First-principles data

Task: estimate the r2SCAN meta-GGA result for Na6Si2O7 [P1].
Answer: atomic volume 13.4 Å³ per atom

Q: What does r2SCAN meta-GGA give for Sr2NiTaO6 [I4/m]?
A: The atomic volume is 12.0 Å³ per atom.

Task: estimate the r2SCAN meta-GGA result for Pr2ScRhO6 [#14].
Answer: atomic volume 12.7 Å³ per atom

Q: What does DFT (PBEsol) give for indium phosphide (InP)?
A: The atomic volume is 25.3 Å³ per atom.
When it is measured, the volume is 25.03 Å³/atom (diffraction).

Q: What does DFT (PBEsol) give for Li4Zn4Sb3P [#215]?
A: The atomic volume is 19.4 Å³ per atom.

Q: What does BLYP give for VFeSb [#216] (8 GPa)?
A: The atomic volume is 16.0 Å³ per atom.

Task: estimate the r2SCAN meta-GGA result for NbRhSb [#186].
Answer: atomic volume 17.9 Å³ per atom

Task: estimate the MEAM (force field) result for B2 PdCu (+1% uniaxial deformation along [110]).
Answer: atomic volume 12.7 Å³ per atom
As measured, unstrained PdCu (Pm-3m) has a volume of 13.34 Å³/atom (diffraction).